L12 PbPd$_3$; r2SCAN; mass per unit volume 12.96 g/cc; signed distance to the hull of all other phases (positive above) -64 meV atom⁻¹; cohesion energy 4.10 eV atom⁻¹; electronic DOS g(E$_F$) 0.17 per eV per atom; vs experiment: density 13.32 g/cm³ (zvyagintsevite)
barium strontium palladium phosphide BaSrPd$_3$P$_3$ (#71); r2SCAN; calculated bandgap energy 0.0 eV
cesium cobalt vanadium sulfide Cs$_2$CoVS$_4$ (#70); r2SCAN+rVV10; hole effective mass along a 0.99 m_e; effective mass of holes in the c direction 9.3 m_e
Y-Au-Ga compound YAu$_{11}$Ga (#12); r2SCAN; plasma frequency 4.93 eV; rms electron group velocity at E$_F$ 7.40 ×10⁵ m/s; resistivity–mean free path product (ρλ) 15.9 ×10⁻¹⁶ Ω m²; minimum unscreened plasma frequency 4.22 eV; max. plasma freq. 5.58 eV; product of bulk resistivity and mean free path (ρ$_{0λ}$) along the optimal axis 13.3 ×10⁻¹⁶ Ω m²
MgPtB$_2$O$_6$ (#148); HSE06; calculated bandgap energy 4.1 eV
calcium beryllium oxide CaBeO$_2$ (#152); r2SCAN shifted to the HSE06 gap; n$_∞$ 1.76; electronic dielectric constant 3.08; refractive index at 589 nm 1.77; birefringence in the long-wavelength limit 0.009; Δn(589 nm) 0.009; Abbe number 59
CsGaP (Immm); PET-OMAD-S (machine-learned potential); lowest ω$_{opt}$(Γ) (< 0 if imaginary) 43.56 cm⁻¹
CoNi3 (R-3m); EAM (force field); bulk elastic modulus 180 GPa
lead tin mercury telluride Pb$_2$SnHg$_2$Te$_5$ (#160); MACE-MPA-0 (machine-learned potential); E$_{form}$ -0.2 eV atom⁻¹
hexagonal perovskite MgBa$_3$Sb$_2$O$_9$; a hybrid's calculation of manganese's light (HSE06 ΔSCF on r2SCAN+U's structure, scaled to measurement); E$_{em}$(Mn²⁺) 2.152 eV
Sr$_4$BaN$_2$Te$_2$ (#12); HSE06; calculated bandgap energy 1.5 eV
Lu-Ni-Be compound LuNi$_2$Be$_3$ (#191); r2SCAN; interband ε$_2$ at 0.5 eV 106; interband ε$_2$ at 0.75 eV 37; interband ε$_2$ at 1 eV 36; interband ε$_2$ at 1.25 eV 19; interband ε$_2$ at 1.5 eV 11; interband ε$_2$ at 2 eV 11